{"formula": "MgGeO₂", "sg": "R-3m, No. 166", "xc": "SevenNet-l3i5 (machine-learned potential)", "lowest zone-center optical phonon frequency (negative if imaginary) [cm-1]": -78.70}
{"formula": "RuIrGeSi", "sg": "P4mm, No. 99", "xc": "MACE-MPA-0 (machine-learned potential)", "lowest zone-center optical phonon frequency (negative if imaginary) [cm-1]": 30.98}
{"formula": "Mg₂CdZnO₄", "sg": "R3m, No. 160", "xc": "MACE-MPA-0+D3(BJ) (machine-learned potential)", "lowest zone-center optical phonon frequency (negative if imaginary) [cm-1]": 95.78}
{"formula": "frankdicksonite (BaF₂)", "observed": "thermal conductivity = 11.7 W/(m K)", "xc": "DFT (PBEsol)", "lowest zone-center optical phonon frequency (negative if imaginary) [cm-1]": 183.7, "direction-averaged lattice contribution to the thermal conductivity at 300 K [W/mK]": 6.702, "isotopically pure lattice thermal conductivity κ_pure at 300 K, averaged over x, y and z [W/mK]": 6.718}
{"formula": "ZrWN", "sg": "P4/nmm, No. 129", "xc": "PET-MAD-S 1.6 (machine-learned potential)", "lowest zone-center optical phonon frequency (negative if imaginary) [cm-1]": 58.92}
{"formula": "SnZrSe₄", "sg": "I-4, No. 82", "xc": "PET-OMAD-S (machine-learned potential)", "lowest zone-center optical phonon frequency (negative if imaginary) [cm-1]": 44.12}
{"formula": "hcp Re", "sg": "P6₃/mmc, No. 194", "case": "biaxial ε_∥ = +1.2%, (0001) plane", "observed": "unstrained Re (P63/mmc): resistivity = 17.5 μΩ cm (single crystal, in the basal plane, 275 K), electron–phonon coupling constant = 0.46 (by McMillan's formula, McMillan formula from Tc and Debye temperature); unstrained Re (hcp, P63/mmc): resistivity = 17.63 μΩ cm (single crystal, along c, 300 K)", "xc": "r2SCAN meta-GGA", "lowest zone-center optical phonon frequency (negative if imaginary) [cm-1]": 36.21, "basal-plane ρ_e-ph at 300 K [micro-ohm cm]": 22.95, "phonon-limited electrical resistivity ρ_c at 300 K [micro-ohm cm]": 16.39, "electron-phonon coupling constant λ": 1.022, "300 K electron mean free path [nm]": 3.651}
{"formula": "CaF₂", "sg": "Fm-3m, No. 225", "case": "+0.5% [001] uniaxial strain", "observed": "unstrained CaF2 (Fm-3m): thermal conductivity = 9.7 W/(m K) (Kodak Irtran 3); unstrained CaF2 (cubic, Fm-3m): thermal conductivity = 10 W/(m K); unstrained CaF2 (fluorite, Fm-3m): thermal conductivity = 9.7 W/(m K) (300 K)", "xc": "DFT (PBEsol)", "lowest zone-center optical phonon frequency (negative if imaginary) [cm-1]": 252.1, "direction-averaged lattice contribution to the thermal conductivity at 300 K [W/mK]": 9.293, "basal-plane (⊥ c) lattice thermal conductivity at T = 300 K [W/mK]": 9.245, "lattice thermal conductivity parallel to c (300 K) [W/mK]": 9.390, "isotopically pure lattice thermal conductivity κ_pure at 300 K, averaged over x, y and z [W/mK]": 9.338}
{"formula": "BeAl2C2", "sg": "P-3m1", "xc": "DFT (PBEsol)", "lowest zone-center optical phonon frequency (negative if imaginary) [cm-1]": -169.7}
{"formula": "D022 VAl3", "sg": "I4/mmm", "xc": "MACE-MPA-0 (machine-learned potential)", "lowest zone-center optical phonon frequency (negative if imaginary) [cm-1]": 197.7}
{"formula": "rutile SnO₂", "case": "uniaxial ε_[001] = +1%, ε_⊥ = 0", "xc": "DFT (PBEsol)", "lowest zone-center optical phonon frequency (negative if imaginary) [cm-1]": 110.9}
{"formula": "BaZn₂P₂", "sg": "P-3m1, No. 164", "xc": "PET-OMat-S (machine-learned potential)", "lowest zone-center optical phonon frequency (negative if imaginary) [cm-1]": 76.36}